Compound  Symmetry  System  measured  Method  Bulk modulus B_0 [GPa]
InCrWO6  P-31c  -  -  r²SCAN+U  183
Pt₄GaSi  P4/mmm, tetragonal  -  -  HSE06  212
W₂IrPt  P2/m, monoclinic  superlattice with a 2 + 2 repeat  -  SevenNet-0 (machine-learned potential)  335
Y₅Pt₂In  I4/mcm, tetragonal  -  -  r²SCAN  66
NaMg₂AlSe₂S₂  Fmm2, orthorhombic  -  -  PBEsol  41
Y3Au2Zn9  Immm  -  -  r²SCAN  94
Sr12Au6Al  Im-3  -  -  r²SCAN  22
Ti₃SiC  Cmcm, orthorhombic  -  -  r²SCAN  174
Zr6AuSn  Pm-3  -  -  r²SCAN  114
Hf₂Zr₂CN₃  Cmmm, orthorhombic  -  -  MACE-MPA-0 (machine-learned potential)  265
La₅Si₃O₁₃  P6₃/m, hexagonal  -  -  r²SCAN  126
InCr₂Te₄  Fd-3m, cubic  -  -  r²SCAN  50
Cd₃Zn₂STe₄  R3m, rhombohedral  -  -  PET-OMAD-S+D3(BJ) (machine-learned potential)  51
BaCo₂(PO₄)₂  P-3, trigonal  -  -  r²SCAN+U  78
Mg₄MnTe₄Se  I-4, tetragonal  -  -  r²SCAN+rVV10  42
GaAl₃P₃As  Pmm2, orthorhombic  -  -  r²SCAN  86
Ba₂BiAlTe₅  Cmc2₁, orthorhombic  -  -  r²SCAN+rVV10  33
Sn₂O₃  R-3, rhombohedral  -  -  r²SCAN  29
MoReOsB6  Ama2  -  -  r²SCAN  335
PtRhTe₃  R-3m, rhombohedral  -  -  r²SCAN+rVV10  63
CdSiAsP  I2₁2₁2₁, orthorhombic  -  -  r²SCAN  75
In₁₂Ga₁₁Si₂P₂₃  Pm, monoclinic  -  -  r²SCAN  76
heterosite FePO₄  -  -  FePO4 (P3121): bulk modulus 24.2 GPa (high-pressure neutron powder diffraction)  r²SCAN+U  61
Zr₂AgAl  P4/mmm, tetragonal  -  -  EAM (force field)  98